| Compound | Space group | Case | Functional | Remark | Result | measured |
|---|---|---|---|---|---|---|
| monoclinic HgCd2S3 | #9 | - | r2SCAN+rVV10 | - | CBM effective mass 0.12 m₀ | - |
| MgZnTe2 | I-42d | interstitial H | HSE06 | - | (1+/1-) defect level above the top of the valence band 1.25 eV; (1+/1-) defect level below the bottom of the conduction band 1.54 eV | - |
| monoclinic Sc2Pt2InAl3 | #8 | - | r2SCAN | - | ΔHf -0.97 eV/atom | - |
| monoclinic BaAg2HfF8 | #10 | - | r2SCAN | - | ΔHf -3.09 eV/atom | - |
| monoclinic C9H7AgN2 | #4 | S substituting for N (S_N), 2a position, fractional coordinates 0.02, 0.51, 0.29, equilibrated with the crystal's decomposition phases | r2SCAN+rVV10 with HSE06 band edges | - | formation energy in the 0 charge state with the Fermi level at the valence band maximum 2.25 eV; formation energy in the -1 charge state with the Fermi level at the valence band maximum 5.67 eV | - |
| trigonal Li3LuAs2 | #164 | - | r2SCAN | - | r2SCAN-calculated gap in the absence of spin-orbit effects 0.47 eV | - |
| BaIrGe | P4/nmm | - | r2SCAN+rVV10 | - | logarithmic volume derivative of the magnetic moment -1.80; bulk modulus of elasticity 24.3 GPa | - |
| trigonal Pb3Hg3S4Se2 | #156 | - | PET-OMAD-S+D3(BJ) (machine-learned potential) | without LO-TO splitting | highest-frequency Γ mode without LO–TO splitting 278 1/cm | - |
| orthorhombic V5Rh6Ga | #71 | - | r2SCAN | - | density of states at the Fermi level 0.42 per eV per atom | - |
| Fm-3m Al(100) on Cmcm AgCuS(010) | - | - | r2SCAN+rVV10 | - | shortest film–substrate distance 2.32 Å; interface dipole Δ -0.791 eV | - |
| triclinic RbAg2CrCl8 | #2 | - | HSE06 | - | largest unsigned sphere-projected magnetic moment among chromium sites 2.77 μB; largest unsigned sphere-projected magnetic moment among silver sites 0.41 μB; largest unsigned sphere-projected magnetic moment among chlorine sites 0.23 μB | - |
| rhombohedral Ir3Co4 | #160 | - | r2SCAN | - | magnetic moment 1.21 Bohr magnetons per atom | - |
| tetragonal Sr3Ga2O6 | #139 | Ga self-interstitial (Ga_i), under the most favorable growth conditions for the defect | r2SCAN with HSE06 band edges | further charges may be stable | formation energy in the +3 charge state with the Fermi level at the valence band maximum -3.12 eV; formation energy in the +1 charge state with the Fermi level at the valence band maximum 1.95 eV | - |
| barium sulfide (100)/Ca3GeO (100) | - | - | r2SCAN+rVV10 | - | ideal work of separation (W_sep) 0.630 J/m²; shortest film–substrate distance 2.79 Å; interface dipole Δ -0.362 eV | - |
| rhombohedral Mg2TeS | #160 | - | r2SCAN+rVV10 | - | rms vibrational amplitude of magnesium in the c direction at 298 K 0.125 Å; root mean square atomic displacement (Mg, ⊥ c, 298 K) 0.130 Å; rms vibrational amplitude of tellurium in the c direction at 298 K 0.120 Å; root mean square atomic displacement (Te, ⊥ c, 298 K) 0.126 Å; rms vibrational amplitude of sulfur in the c direction at 298 K 0.114 Å; root mean square atomic displacement (S, ⊥ c, 298 K) 0.115 Å | - |
| α-GeTe | R3m | As on Ge's site, in the growth that favours it most | r2SCAN+rVV10 with HSE06 band edges | - | formation energy in the +1 charge state with the Fermi level at the valence band maximum 0.24 eV; formation energy in the 0 charge state with the Fermi level at the valence band maximum 0.83 eV; formation energy in the -1 charge state with the Fermi level at the valence band maximum 1.67 eV | - |
| hexagonal Cs6AmS4 | #186 | - | r2SCAN+rVV10 | - | m*_DOS (electrons) 0.80 m₀; effective density of states for electrons at room temperature 1.8e+19 per cm³; separation between the lowest conduction band and the next one of the same spin 0.64 eV; density of states effective mass of holes 25 m₀; effective density of states for holes at room temperature 3.2e+21 per cm³; valence-band separation Ev1 − Ev2 within the VBM spin channel 0.00 eV | - |
| monoclinic Tl2SnGeCl6 | #8 | - | r2SCAN+rVV10 | - | CBM effective mass 1.20 m₀ | - |
| rhombohedral Cs3Pr3NpS8 | #166 | - | r2SCAN+rVV10 | - | ΔHf -2.06 eV/atom | - |
| monoclinic Ca2Sc3Bi4 | #14 | - | r2SCAN+rVV10 | - | elastic constant C44 30.3 GPa; elastic constant C55 29.6 GPa; elastic constant C66 36.5 GPa; elastic constant C15 10.3 GPa; elastic constant C25 -2.6 GPa; elastic constant C35 7.0 GPa | - |
| a-Sb39S34Se27 | - | - | r2SCAN+rVV10 | a learned potential made the glass | density d 4.63 g/cc | - |
| monoclinic Cu2CdSiSe2S2 | #5 | - | HSE06 | - | theoretical smallest valence-to-conduction band separation at the same k-point 1.88 eV; theoretical band gap including spin-orbit coupling 1.85 eV | - |
| scheelite-type lutetium phosphate | - | In substituting for Lu (In_Lu), 1-in-4 replacement | HSE06 | - | theoretical widest band gap in the vicinity of the Fermi level 5.189 eV; theoretical ε(lowest unoccupied) − ε(highest occupied) 5.189 eV | undoped LuPO4 (I41/amd): optical gap = 8.6 eV (host exciton creation energy) |
| monoclinic C4H7N3O2 | #14 | - | r2SCAN+rVV10 | - | ΔHf -0.44 eV/atom | - |
| MgCoGe2O6 | C2/c | - | r2SCAN+U | - | magnetic moment 0.00 Bohr magnetons per atom | - |
| cubic platinum diarsenide | #205 | H at an interstitial site (H_i) | HSE06 | - | (1+/0) defect level above the top of the valence band 0.61 eV; (1+/0) defect level below the bottom of the conduction band 0.00 eV | - |
| rhombohedral RbK2AsBr6 | #146 | - | r2SCAN+rVV10 | - | theoretical smallest valence-to-conduction band separation at the same k-point 3.44 eV | - |
| monoclinic Ti4IrAl | #12 | - | r2SCAN | - | average imaginary part of the interband relative permittivity (800–2500 nm) 38 | - |
| Cd4BeTe5 | Imm2 | light: lamp, lifetime: 1, gap: HSE06, bands: semilocal | HSE06, with r2SCAN's spin-orbit correction | - | theoretical absorber band gap in the cell 1.63 eV | - |
| tetragonal Cu16Be7SnGe8Te32 | #81 | - | HSEsol | - | ρ_calc 5.92 g/cc | - |
| tetragonal RbLiZnPo2 | #119 | - | r2SCAN+rVV10 | - | E_above_hull 0.0 meV atom⁻¹; cohesive energy 2.63 eV/atom; ρ_calc 6.12 g/cc; ΔEf with SOC -0.739 eV/atom | - |
| cubic MnCr2Se4 | #227 | - | r2SCAN | - | band gap pressure coefficient 8.7 meV/GPa; theoretical dE_g/d ln V -0.65 eV; theoretical direct band gap deformation potential ∂Eg,dir/∂ln V -1.26 eV; logarithmic volume derivative of the magnetic moment 0.30; bulk modulus of elasticity 75.1 GPa | - |